[r²SCAN+rVV10] PbTcO4Br (space group C2/m): calculated bandgap energy = 2.05 eV
[r2SCAN] Nb5GaSn2 (space group I4/mcm): calculated bandgap energy = 0.00 eV; vs experiment: band gap = 0 eV (a metal, no gap)